{"compound": "CdIn2O4", "space_group": "R3m", "method": "HSE06 hybrid DFT", "elastic tensor component C33 [GPa]": 230.6, "elastic tensor component C44 [GPa]": 43.26, "Poisson's ratio from the Hill-averaged bulk and shear moduli": 0.347, "longitudinal sound speed in the polycrystalline material [km/s]": 5.563, "S-wave velocity of the polycrystalline material [km/s]": 2.694, "Debye temperature (elastic) [K]": 375.4}
{"compound": "C2 K2 Mg1 O6", "space_group": "No. 166", "method": "revTPSS", "elastic tensor component C33 [GPa]": 49.3, "elastic tensor component C44 [GPa]": 10.8, "elastic tensor component C66 [GPa]": 55.2}
{"compound": "Pd2 Sc1 Zn3", "space_group": "No. 191", "method": "DFT (PBEsol)", "elastic tensor component C33 [GPa]": 245.4, "elastic tensor component C44 [GPa]": 45.65, "Drude plasma energy ħω_p averaged over directions [eV]": 5.971, "in-plane Drude plasma frequency [eV]": 5.293, "c-axis Drude plasma frequency [eV]": 7.136, "orientationally averaged ρλ figure of merit [10⁻¹⁶ Ω m²]": 9.416}
{"compound": "villiaumite (NaF)", "method": "MS2", "elastic tensor component C33 [GPa]": 110, "elastic tensor component C44 [GPa]": 28.1, "elastic tensor component C66 [GPa]": 28.1, "expt.": "C44 = 27.94 GPa (single crystal, 300 K)"}
{"compound": "TlInF6", "space_group": "R-3", "method": "DFT (PBEsol)", "elastic tensor component C33 [GPa]": 55.07, "elastic tensor component C44 [GPa]": 31.92, "Poisson's ratio from the Hill-averaged bulk and shear moduli": 0.150, "longitudinal sound speed in the polycrystalline material [km/s]": 2.590, "S-wave velocity of the polycrystalline material [km/s]": 1.662, "Debye temperature (elastic) [K]": 219.0}
{"compound": "Cd1 Mg1 Se2", "space_group": "No. 115", "system": "same cell size and shape as MgCdS₂", "method": "HSE06 hybrid DFT", "elastic tensor component C33 [GPa]": 89.33, "elastic tensor component C44 [GPa]": 17.38, "Poisson's ratio from the Hill-averaged bulk and shear moduli": 0.445, "longitudinal sound speed in the polycrystalline material [km/s]": 4.442, "S-wave velocity of the polycrystalline material [km/s]": 1.404, "Debye temperature (elastic) [K]": 165.0}
{"compound": "forsterite (Mg2SiO4)", "space_group": "Pnma", "method": "rVV10", "elastic tensor component C33 [GPa]": 308, "elastic tensor component C44 [GPa]": 75.1, "elastic tensor component C66 [GPa]": 61.8}
{"compound": "Sc3Li2Zn", "space_group": "P4/mmm", "method": "HSE06 hybrid DFT", "elastic tensor component C33 [GPa]": 56.47, "elastic tensor component C44 [GPa]": 36.93, "Poisson's ratio from the Hill-averaged bulk and shear moduli": 0.248, "longitudinal sound speed in the polycrystalline material [km/s]": 5.354, "S-wave velocity of the polycrystalline material [km/s]": 3.099, "Debye temperature (elastic) [K]": 374.5}
{"compound": "Ca1 Ga2 Sr3", "space_group": "No. 123", "method": "DFT (PBEsol)", "elastic tensor component C33 [GPa]": 29.24, "elastic tensor component C44 [GPa]": 20.00, "Drude plasma energy ħω_p averaged over directions [eV]": 3.402, "in-plane Drude plasma frequency [eV]": 3.798, "c-axis Drude plasma frequency [eV]": 2.423, "orientationally averaged ρλ figure of merit [10⁻¹⁶ Ω m²]": 21.23}
{"compound": "F4 K1 La1", "space_group": "No. 123", "method": "DFT (PBEsol)", "elastic tensor component C33 [GPa]": 77.57, "elastic tensor component C44 [GPa]": 21.58, "Poisson's ratio from the Hill-averaged bulk and shear moduli": 0.286, "longitudinal sound speed in the polycrystalline material [km/s]": 4.797, "S-wave velocity of the polycrystalline material [km/s]": 2.625, "Debye temperature (elastic) [K]": 340.1}
{"compound": "Ag1 Cu2 Pd3", "space_group": "No. 123", "method": "DFT (PBEsol)", "elastic tensor component C33 [GPa]": 180.5, "elastic tensor component C44 [GPa]": 103.0, "Drude plasma energy ħω_p averaged over directions [eV]": 5.364, "in-plane Drude plasma frequency [eV]": 5.691, "orientationally averaged ρλ figure of merit [10⁻¹⁶ Ω m²]": 10.96, "basal-plane ρλ [10⁻¹⁶ Ω m²]": 9.495}
{"compound": "As1 C2 Ti3", "space_group": "No. 194", "method": "DFT (PBEsol)", "elastic tensor component C33 [GPa]": 317.7, "elastic tensor component C44 [GPa]": 164.4, "Poisson's ratio from the Hill-averaged bulk and shear moduli": 0.291, "longitudinal sound speed in the polycrystalline material [km/s]": 7.671, "S-wave velocity of the polycrystalline material [km/s]": 4.163, "Debye temperature (elastic) [K]": 606.0}